When a film of cubic SiGe(110) on tetragonal AgAuF$_4$(110) is calculated with r2SCAN+rVV10 with HSE06 band edges, the valence band offset (film relative to the substrate) is 0.81 eV and the conduction band offset (film relative to the substrate) is -0.49 eV.
We ran DFT-PBEsol on Ba2AlBiO6 [Fm-3m] and found that its ρ is 7.566 g/cc, its avg. NN distance r$_{NN}$ is 2.144 angstrom, its a-axis lattice constant is 8.105 angstrom and its mean distance between the aluminum site and the 6 closest atoms is 1.943 angstrom.
When Cr1 Cu1 Ti2 [P4/mmm] is calculated with DFT (r2SCAN), the B is 90.0 GPa.
When ZnSiO$_3$ (zinc metasilicate) [Ibam] is calculated with DFT (r2SCAN), the high-frequency relative permittivity is 2.80, the ionic contribution to the dielectric constant is 3.24, the RI is 1.67, the birefringence is 0.084, the below-bandgap Fresnel reflectance is 0.063 and the electronic polarizability is 5.53 Å³ per formula unit. When ZnSiO3 (amorphous) is measured, the refractive index is 1.65 (at 589 nm).
We ran r2SCAN+rVV10 on SnSe$_2$ (tin(IV) selenide) [R$\bar{3}$m] (with the lattice vectors of ZrSe$_2$) and found that its avg. NN distance r$_{NN}$ is 2.702 angstrom and its mean distance between the tin site and the 6 closest atoms is 2.702 angstrom.
When Ga1 Pd2 [Pnma] is calculated with revPBE+D3, the a-axis lattice constant is 5.422 angstrom, the lattice constant b is 4.051 angstrom and the c is 7.744 angstrom. As measured, it has a = 5.483, b = 4.056, c = 7.786 Å (295 K, diffraction, on the paper's own axes).
When Si1 Y3 Zn3 [Imm2] is calculated with DFT (r2SCAN), the Curie point is 122 K, the mean-field estimate of the ordering temperature is 175 K, the Θ$_{CW}$ is 173 K and the magnon band width is 319 meV.
We ran hybrid DFT (HSE06) on Fe on Ta's site in SrGaTaO5 [C2/c] and found that its ε(0/+) − E$_v$ is 0.64 eV, its E$_c$ − ε(0/+) is 4.58 eV, its ε(−/0) − E$_v$ is 1.43 eV, its E$_c$ − ε(−/0) is 3.79 eV, its ε(2−/−) − E$_v$ is 1.79 eV and its E$_c$ − ε(2−/−) is 3.44 eV.
When Si1 Zn1 [R$\bar{3}$m] (with the lattice vectors of ZnAl) is calculated with vdW-DF-cx (remark: doubtful), the Fermi velocity averaged over the Fermi surface is 10.94 10⁵ m/s.
We ran r2SCAN with HSE06 band edges on the F$_{O}$ defect in La$_2$O$_2$(SO$_4$) (lanthanum oxysulphate) [C2/c] (on the 8f position with (x, y, z) = (0.25, 0.49, 0.62)) and found that its ε(0/+) − E$_v$ is 5.77 eV, its E$_c$ − ε(0/+) is 1.02 eV, its ε(−/0) − E$_v$ is 6.26 eV and its E$_c$ − ε(−/0) is 0.53 eV.
We ran DFT (r2SCAN) on Co14NiIr [P4/mmm] and found that its 3d orbital population per Co atom (occupied states) is 7.7, its mean energy of the filled cobalt 3d states measured from the Fermi level is -2.95 eV, its 3d orbital population per Ni atom (occupied states) is 8.8, its mean energy of the filled nickel 3d states measured from the Fermi level is -2.25 eV, its 5d orbital population per Ir atom (occupied states) is 8.1 and its mean energy of the filled iridium 5d states measured from the Fermi level is -3.69 eV.
We ran r2SCAN+U+rVV10 shifted to the HSE06 gap on Br6 K1 Sr1 Ti1 [Cc] and found that its calculated absorption onset energy minus bandgap is 0.08 eV, its direct absorption onset at α = 10 μm⁻¹ is 3.99 eV, its direct absorption coefficient at 589 nm is 0.00 per μm and its photovoltaic efficiency limit of a 0.5 μm film from direct optical transitions is 3.8 %.
When Bi1 Sb1 Zr2 [P6$_3$/mmc] is calculated with r2SCAN+rVV10, the calculated energy gap including spin-orbit interaction is 0.00 eV.
We ran hybrid DFT (HSE06) on the v$_{Ga}$–Ca$_{Ga}$ pair in beta-gallia [C2/m] (remark: Ca_Ga–v_Ga can rearrange into a lower defect; v_Ga can rearrange into a lower defect) and found that its pairing energy ((Ca$_{Ga}$–v$_{Ga}$)$^{-}$ from Ca$_{Ga}^{-}$ + v$_{Ga}^{0}$, positive means attraction) is 1.28 eV.
We ran AM05 on AgInC4P2N2 [Cmm2] and found that its average high-frequency dielectric constant is 2.720 and its n$_{avg}$ (long-wavelength limit, mean over directions) is 1.649.
We ran DFT (r2SCAN) on Y2RhCu2 [C2/m] and found that its elastic shear modulus is 25.8 GPa, its Young's modulus E is 70.4 GPa, its ν is 0.36, its ρ is 6.90 g/cc, its B is 85.5 GPa and its elastic anisotropy index Aᵁ is 1.2.